Computed values

Crystal & Space group & Functional & Bulk modulus B$_{0}$ [GPa] & lab value \\
\hline
Mo$_{2}$Ga$_{2}$C & P6$_{3}$/mmc, #194 & r²SCAN & 166 & bulk modulus 139 GPa (synchrotron X-ray diffraction in a diamond anvil cell) \\